{"compound": "BaScAu2", "space_group": "P4/mmm", "method": "HSE12s+SOC", "volume per atom [A^3/atom]": 25}
{"compound": "AgCuMn2O4", "space_group": "P-6m2", "method": "PBEsol", "remark": "not the ground state", "volume per atom [A^3/atom]": 12}
{"compound": "β-OsP4", "space_group": "P-1", "method": "r2SCAN", "volume per atom [A^3/atom]": 16}
{"compound": "ZrPd₃", "space_group": "No. 221", "method": "r2SCAN", "volume per atom [A^3/atom]": 16, "measured": "ZrPd3 (P63/mmc): volume = 15.74 Å³/atom (diffraction)"}
{"compound": "Li₂FeO₃", "space_group": "No. 12", "method": "r2SCAN+U", "volume per atom [A^3/atom]": 9}
{"compound": "Sr₅Mg₄", "space_group": "No. 12", "method": "r2SCAN", "volume per atom [A^3/atom]": 42}
{"compound": "Ca₃Mg₆BiSb₂As₃", "space_group": "No. 157", "method": "PBEsol", "volume per atom [A^3/atom]": 26}
{"compound": "NaBaAlH6", "space_group": "F-43m", "method": "rSCAN", "volume per atom [A^3/atom]": 13}